Formula	Symmetry	Case	experimental value	Theory	Computed lowest direct bandgap [eV]
α-quartz SiO$_2$	-	+2% equibiaxial strain in (0001)	unstrained SiO2 (P42/mnm): optical gap 8.75 eV (single crystal, 290 K, optical absorption threshold)	PBE+D3(BJ)	6.058
KYS$_2$	R-3m, no. 166	-	-	LDA	2.725